UB2O6 (C2): theory against experiment

### Volume
| source | value | notes |
|---|---|---|
| MACE-MPA-0+D3(BJ) (machine-learned potential) | 13.38 Å³/atom | calculated |
| rVV10 | 12.94 Å³/atom | calculated |
| r2SCAN+D3(BJ) | 12.68 Å³/atom | calculated |
| r2SCAN+rVV10 | 12.5 Å³/atom | calculated |
| r2SCAN+D4 | 12.69 Å³/atom | calculated |
| measured | 12.88 Å³/atom | 296 K, diffraction |